[HSE06+BSE] KTlC2O6 (space group R-3): binding energy E_b of the lowest-energy direct exciton = 1.336 eV, optical gap (lowest bright exciton) = 3.181 eV, threshold energy for strong absorption (10 per micrometer) = 3.019 eV, optical reflectivity at a wavelength of 589 nm = 11.03 %, optical constant n at 589 nm = 1.995
[hybrid DFT (HSE06)] CdGa4As4S (space group R3m): calculated minimum vertical gap between the valence and conduction bands = 1.24 eV
[r²SCAN+rVV10 shifted to the HSE06 gap] K2NpPuBr8 (space group P-1): real part of the refractive index at 589 nm with the electric field 33° off the a axis = 1.70, RI at 589 nm (vibration direction 40° from b) = 1.78, refractive index n for 589 nm light polarised at 23° to the c axis = 1.82
[SevenNet-l3i5 (machine-learned potential)] MgCu2Ga (space group P4/mmm), [100]–[001] shear strain: +1.2% (remark: doubtful: it relaxed to a cell whose proportions differ from the given one's by over 8%): lowest zone-center optical phonon frequency (negative if imaginary) = 109.2 cm^-1
[r²SCAN+rVV10] C (111) [Fd-3m] covered by RuAl2 (111) [Fddd]: minimum interfacial distance = 1.95 Å
[DFT (r2SCAN)] Bi2O(PO4) (space group C2/c): electron effective mass at 4° from [101] = 0.56 m_e, electron m* (∥ b) = 1.9 m_e, conduction-band effective mass along the [10−1] axis = 6.2 m_e
[r²SCAN+rVV10] zinc-blende CdTe (space group F-43m): orientation-averaged linear expansion coefficient α(300 K) = 4.4 ppm/K, mean coefficient of linear thermal expansion from 300 to 1000 K = 4.6 ppm/K, fully quasi-harmonic thermal expansion coefficient at 300 K = 4.6 ppm/K, thermodynamic Gruneisen parameter (300 K) = 0.48, thermal pressure coefficient γ_V at 300 K = 0.55 MPa/K, volumetric expansion from zero-point vibrations relative to the static lattice = 0.26 % of volume [measured: linear thermal expansion coefficient 4.7 10⁻⁶/K (300 K, handbook value), Grüneisen parameter -0.85 (zincblende, low-temperature limit, from thermal expansion)]
[hybrid DFT (HSE06)] C8H16N6O6S2 (space group P-1): calculated minimum vertical gap between the valence and conduction bands = 5.35 eV, calculated SOC-corrected band gap = 5.33 eV
[MACE-MPA-0 (machine-learned potential)] Sc4AsTe2Se (space group I4/mmm): atomic volume = 23 Å^3/atom
[DFT (r2SCAN)] InGaSnO5(20-3) (space group P2/m) (remark: may be polar): E_surf = 1.1 J/m2
[r²SCAN+rVV10] ScSI (space group Pmmn): D_calc = 3.83 g cm⁻³, E_compound − E_competing phases = -12 meV atom⁻¹, cohesive energy of the solid = 4.79 eV/atom
[r²SCAN+D3(BJ)-ATM] C10H4Cl2N4Se4 (space group P21/c): calculated VBM–CBM gap = 1.4 eV